We ran r²SCAN on RuCa3NaO6 [R-3c] and found that its phonon free energy Fph(50 K) is 60 meV/atom, its phonon free energy Fph(100 K) is 59 meV/atom, its phonon free energy Fph(200 K) is 50 meV/atom, its phonon free energy Fph(298 K) is 33 meV/atom, its phonon free energy Fph(600 K) is -55 meV/atom and its phonon free energy Fph(1000 K) is -229 meV/atom.
We ran r²SCAN on VNiSi2 [Pnnm] and found that its crystallographic density Dx is 5.68 g/cm³, its energy above the lowest-energy combination of other phases is 55 meV/atom, its crystal binding energy relative to isolated atoms is 5.13 eV atom⁻¹ and its DOS at EF is 0.42 per eV per atom.
We ran r2SCAN+rVV10 on BaSn6Bi2 [C2/m] and found that its σ_abs/V for a small spherical nanoparticle in water at λ = 400–700 nm is 11 μm²/μm³ and its σ_abs/V for a small spherical nanoparticle in water at λ = 700–1350 nm is 3.1 μm²/μm³.
We ran BEEF-vdW on a (110)-oriented surface of ordered Ba0.5Sr1.5Zn [P4mm] (thickness t = 11.1 Å) and found that its WF is 2.80 eV.
When GaAg2Ca2 [C2/m] is calculated with r²SCAN, the orbital-resolved DOS at EF for Ca 3d (eV⁻¹ per Ca atom) is 0.51, the orbital-resolved DOS at EF for Ag 4d (eV⁻¹ per Ag atom) is 0.052, the orbital-resolved DOS at EF for Ga 4s (eV⁻¹ per Ga atom) is 0.037 and the orbital-resolved DOS at EF for Ga 4p (eV⁻¹ per Ga atom) is 0.96.
When AgPd2As [Cmcm] is calculated with r²SCAN, the ħω_p is 4.23 eV, the RMS Fermi velocity is 5.68 ×10⁵ m/s, the resistivity–mean free path product (ρλ) is 17.2 ×10⁻¹⁶ Ω m², the minimum plasma frequency is 3.78 eV, the ωp,max is 4.64 eV and the ρλ along the most favorable axis is 15.9 ×10⁻¹⁶ Ω m².
When GaTlSSe [P3m1] (+2.25% strain applied along the [1-100] axis) is calculated with LMBJ, the calculated band gap Eg is 0.91 eV.
When Mg_Hf–F_O in monoclinic hafnium oxide [P21/c] is calculated with r²SCAN, the ΔE relative to the closest pair (lowest found, q = -1, d = 3.57 Å) is 0.61 eV, the ΔE relative to the closest pair (lowest found, q = -1, d = 3.73 Å) is 0.66 eV, the ΔE relative to the closest pair (lowest found, q = -1, d = 3.92 Å) is 0.62 eV, the ΔE relative to the closest pair (lowest found, q = -1, d = 4.28 Å) is 0.63 eV, the ΔE relative to the closest pair (lowest found, q = -1, d = 4.52 Å) is 0.62 eV and the ΔE relative to the closest pair (lowest found, q = -1, d = 4.77 Å) is 0.62 eV.
We ran r²SCAN on In3Pd2La [P6/mmm] and found that its unscreened intraband plasma energy is 5.58 eV, its lowest bare plasma energy over all polarisations is 5.18 eV, its energy of the lowest-lying plasmon is 11.56 eV, its quasi-static Q_LSPR (−ε1/ε2) at 633 nm is 0.61, its total solar absorptance of an opaque surface is 41 % and its daylight transmission at 10 nm thickness is 40 %.
When Ga9Ru2Y3 [Immm] is calculated with r²SCAN, the crystallographic density Dx is 7.39 g/cm³, the energy above the lowest-energy combination of other phases is 13 meV/atom, the crystal binding energy relative to isolated atoms is 4.25 eV atom⁻¹ and the DOS at EF is 0.31 per eV per atom.
When Ba3SrO4 [Pm-3m] is calculated with r²SCAN, the E_form is -2.78 eV atom⁻¹.
When CuIrSrBa [R3m] is calculated with r2SCAN+rVV10, the rigidity modulus is 10.7 GPa, the Young's modulus is 28.6 GPa, the Poisson ratio is 0.33, the crystallographic density Dx is 6.18 g/cm³, the inverse volume compressibility is 24.2 GPa and the universal elastic anisotropy index is 7.9.
We ran HSE06 with spin–orbit coupling on hole transport in α-mercurous molybdate and found that its maximum S²σ/τ at 300 K is 12 ×10¹⁰ W/(m K² s), its maximum S²σ/τ at 600 K is 29 ×10¹⁰ W/(m K² s) and its maximum S²σ/τ at 900 K is 39 ×10¹⁰ W/(m K² s).
We ran r²SCAN on NaNb2O4(AsO4) [P21/c] and found that its CBM effective mass is 5.20 m0.
When MgCs2S2 [Ibam] is calculated with HSE06, the calculated minimum direct band gap is 4.13 eV and the bandgap calculated with spin–orbit coupling (SOC) is 3.85 eV.
We ran HSE06 with spin–orbit coupling on conduction-band electrons in InTeO3Cl [P21/c] and found that its Seebeck coefficient (1e+18 cm⁻³ doping, 600 K) is -648 μV/K, its Seebeck coefficient (1e+19 cm⁻³ doping, 600 K) is -451 μV/K, its Seebeck coefficient (1e+20 cm⁻³ doping, 600 K) is -264 μV/K and its Seebeck coefficient (1e+21 cm⁻³ doping, 600 K) is -119 μV/K.
We ran r²SCAN on YBaSi4N7 [P63mc] and found that its V/N is 12.1 Å^3/atom. As measured, YBaSi4N7 (P63mc) has a volume of 11.84 Å³/atom (diffraction).
When Y2ZrC2N [C2/m] is calculated with GGA-PBEsol, the bulk elastic modulus is 173 GPa.
When RuNi3Ca2As4 [P-4m2] is calculated with r²SCAN, the orbital-resolved DOS at EF for Ca 3d (eV⁻¹ per Ca atom) is 0.31, the orbital-resolved DOS at EF for Ni 3d (eV⁻¹ per Ni atom) is 0.55, the orbital-resolved DOS at EF for Ru 4d (eV⁻¹ per Ru atom) is 1.14, the orbital-resolved DOS at EF for As 4s (eV⁻¹ per As atom) is 0.057 and the orbital-resolved DOS at EF for As 4p (eV⁻¹ per As atom) is 0.37.
We ran r2SCAN+rVV10 on PbS [P63mc] and found that its n-type DOS effective mass is 0.58 m0, its Nc at 300 K is 1.1e+19 cm^-3, its energy difference between the first and second conduction bands is 1.79 eV, its hole effective mass is 0.37 m0, its hole DOS effective mass is 0.86 m0 and its effective density of states in the valence band at 300 K is 2e+19 cm^-3. Experiment gives PbS (Fm-3m) a hole mass of 0.1 m_e.
When USi3 (uranium trisilicide) [Pm-3m] is calculated with r²SCAN, the E_form is -0.31 eV atom⁻¹. When it is measured, the formation enthalpy is -31.6 kcal/mol (298 K).
When hole transport in Zn2AgF5 [Cmcm] is calculated with HSE06 with spin–orbit coupling, the Seebeck coefficient (1e+18 cm⁻³ doping, 300 K) is 766 μV/K, the Seebeck coefficient (1e+19 cm⁻³ doping, 300 K) is 568 μV/K, the Seebeck coefficient (1e+20 cm⁻³ doping, 300 K) is 369 μV/K and the Seebeck coefficient (1e+21 cm⁻³ doping, 300 K) is 171 μV/K.
When Pb2Nb2O15Se4 [C2/c] is calculated with HSE06, corrected for spin-orbit coupling, the E_form is -1.44 eV atom⁻¹.
When Sc3Y4 [C2/m] is calculated with r²SCAN, the maximum sphere-projected spin moment is 0.69 μ_B.